Calculated properties

Mn4SiO7 (P6_3), absolute temperature 300 K; r2SCAN+U; lattice thermal conductivity along the a axis within a single 100 nm grain: 2.2 W/(m K); κL along b in a single 100 nm grain: 2.2 W/(m K); intragrain lattice thermal conductivity along c for a grain size of 100 nm: 5.3 W/(m K)
indium(I) fluoride (Pnma); r2SCAN+rVV10; g(EF): 0.074 per eV per atom
Cd2Cu4SiGeS8 (Pm); DD-r2SCANH; theoretical bandgap: 2.11 eV
GaSO4F(100) slab (P-1), top layer a half-occupied layer of O, then S, a half-occupied layer of O and O, from the bulk band edges; HSE06 hybrid DFT; valence band maximum below the vacuum level: 11.49 eV
Ni2RhCu (P4/mmm); r2SCAN meta-GGA; Ni 3d projected DOS at the Fermi level (states/eV per Ni atom): 0.68; Rh 4d projected DOS at the Fermi level (states/eV per Rh atom): 0.66; Cu 3d projected DOS at the Fermi level (states/eV per Cu atom): 0.15
barium hexafluoronickelate(IV) (R-3m); r2SCAN+U; band gap pressure coefficient: -3.8 meV/GPa; theoretical ∂Eg/∂(ln V): 0.19 eV; theoretical volume deformation potential of the minimum direct band gap: 0.13 eV; hydrostatic bulk modulus: 51.4 GPa
calcium carbonate (P321); r2SCAN meta-GGA; ab-plane hole mass: 2.8 mₑ; c-axis hole mass mh,c: 9.0 mₑ
C6H8MnO4S2 (P2_12_12); r2SCAN+rVV10 and HSE06 (remark: signs depend on the cell's orientation); piezoelectric modulus e14: -0.08 C/m2; piezoelectric modulus e25: 0.05 C/m2; piezoelectric modulus e36: 0.08 C/m2
Mg2BaCl6 (P-31m); r2SCAN+rVV10; theoretical minimum direct band gap: 6.31 eV
Sr2ZrTiO6 (Fm-3m); r2SCAN meta-GGA; ΔHf: -3.50 eV per atom
SrCaMgS3 (C2/c); HSE06 hybrid DFT (remark: without LO-TO splitting); highest-frequency Γ mode without LO–TO splitting: 297 cm⁻¹
ThCs2Br4Cl2 (C2/m); r2SCAN+rVV10; absolute value of eQV_zz/h at the thorium nucleus: 1026 MHz; position of the highest-frequency peak in the thorium NQR spectrum: 307 MHz; EFG Vzz (Br): 2.41 ×10²¹ V/m²; η of the EFG at Br: 0.39; absolute value of eQV_zz/h at the bromine nucleus: 18.0 MHz; position of the highest-frequency peak in the bromine NQR spectrum: 9.22 MHz
Ga3PtPdRhSc3 (P-6); r2SCAN meta-GGA; EFG Vzz (Sc): -1.09 ×10²¹ V/m²; η of the EFG at Sc: 0.94; absolute value of eQV_zz/h at the scandium nucleus: 5.81 MHz; position of the highest-frequency peak in the scandium NQR spectrum: 1.13 MHz; EFG Vzz (Rh): 8.22 ×10²¹ V/m²; η of the EFG at Rh: 0.00
Pnma Sb2S3(100) on I4/mmm K2HgO2(001); r2SCAN+rVV10 with HSE06 band edges; valence-band edge of Sb2S3 above that of K2HgO2: -1.00 eV; conduction-band edge of Sb2S3 above that of K2HgO2: -2.51 eV
CuRbHF6 (P1); r2SCAN meta-GGA; E_hull: 39 meV per atom; energy of cohesion: 3.17 eV per atom; volumetric mass density: 3.35 g/cm^3
PtLi5O4 (P-1); r2SCAN meta-GGA; E_hull: 75 meV per atom; energy of cohesion: 4.14 eV per atom; volumetric mass density: 5.17 g/cm^3; formation energy E_f calculated with spin–orbit coupling (SOC): -1.653 eV per atom
Al15NiMg8O32 (R-3m); r2SCAN meta-GGA; theoretical bandgap: 0.69 eV
Zn5Co3 (Cmmm); r2SCAN meta-GGA; magnetic moment: 0.57 μB/atom
AlGa2N3 (Cmc21), on the lattice of AlIn2N3; GGA-PBEsol (remark: doubtful); static εr: 14.0
PdRu5Y6 (Immm); r2SCAN meta-GGA; atomic volume: 19.8 Å3/atom
PdRhSr6Ba2 (Fm-3m); r2SCAN meta-GGA; number of electrons in occupied 5p states per Ba atom: 6.0; barium 5p band centre (filled states only, Fermi level at zero): -14.99 eV; number of electrons in occupied 4d states per Rh atom: 9.1; rhodium 4d band centre (filled states only, Fermi level at zero): -1.62 eV; number of electrons in occupied 4d states per Pd atom: 9.8; palladium 4d band centre (filled states only, Fermi level at zero): -2.71 eV
NbSn3Te5 (Amm2); r2SCAN+rVV10 (remark: the magnetic order is undecided); largest atomic magnetic moment: 0.60 Bohr magnetons; volume magnetization μ0M: 0.04 T; absolute value of the spin polarization at EF: 33 %; ferromagnetic stabilization energy relative to the lowest competing magnetic order: -1 meV per magnetic atom
azoimide (Cc); r2SCAN+rVV10; E_hull: 549 meV per atom; energy of cohesion: 3.79 eV per atom; volumetric mass density: 1.56 g/cm^3
Zr2Sb (I4/mmm); PBEsol + SOC; electron-phonon resistivity at 300 K: 49.0 micro-ohm cm
ordered Sc3Ga1.5Al0.5 (P2_1/m); r2SCAN meta-GGA; Sc 3d projected DOS at the Fermi level (states/eV per Sc atom): 0.81; Ga 4s projected DOS at the Fermi level (states/eV per Ga atom): 0.013; Ga 4p projected DOS at the Fermi level (states/eV per Ga atom): 0.24; Al 3p projected DOS at the Fermi level (states/eV per Al atom): 0.19
Ba2GeAs2 (P2_1/c), n-type conduction; HSE06 + SOC; absolute Seebeck coefficient S(T = 600 K) at doping level N = 1e+18 cm⁻³: -620 μV/K; absolute Seebeck coefficient S(T = 600 K) at doping level N = 1e+19 cm⁻³: -422 μV/K; absolute Seebeck coefficient S(T = 600 K) at doping level N = 1e+20 cm⁻³: -226 μV/K; absolute Seebeck coefficient S(T = 600 K) at doping level N = 1e+21 cm⁻³: -54 μV/K
NiB (010) contact to ScAl3N4 (010) [wurtzite (11-20)]; r2SCAN+rVV10 with HSE06 band edges (remark: this method failed a lab check: a barrier's change between two metals on one substrate); n-type barrier height: 2.56 eV; p-type barrier height: 2.48 eV
Nb2TiC2(10-1) slab (C2/c); r2SCAN meta-GGA; r²SCAN adsorption energy of O: -3.174 eV
W3TiS7Te (P3m1); HSE06+D3(BJ); theoretical bandgap: 0.00 eV
vanadium aluminium carbide (R3m); r2SCAN meta-GGA; shear modulus of elasticity: 136 GPa; Young modulus: 328 GPa; negative ratio of transverse to axial strain: 0.21; volumetric mass density: 4.94 g/cm^3; hydrostatic bulk modulus: 186 GPa; universal anisotropy index A^U: 0.12; vs observed: V2AlC (211 MAX phase, P63/mmc): Young's modulus 283 GPa, Poisson's ratio 0.2; V2AlC (MAX phase, P63/mmc): density 4.87 g/cm³ (single crystal, theoretical density from lattice constants); V2AlC (P63/mmc): shear modulus 116 GPa, bulk modulus 201 GPa (powder, synchrotron X-ray diffraction in diamond-anvil cell)
Mg2Si2As3P (C2); r2SCAN meta-GGA; conduction-band density-of-states effective mass: 0.35 mₑ; Nc at 300 K: 5.3e+18 per cm³; energy separation between the two lowest conduction bands: 0.94 eV; hole effective mass: 0.45 mₑ; hole DOS effective mass: 0.44 mₑ; effective density of states at the valence band edge at 300 K: 7.2e+18 per cm³
CaNi2Ge (P63/mmc); r2SCAN meta-GGA; magnetic moment: 0.00 μB/atom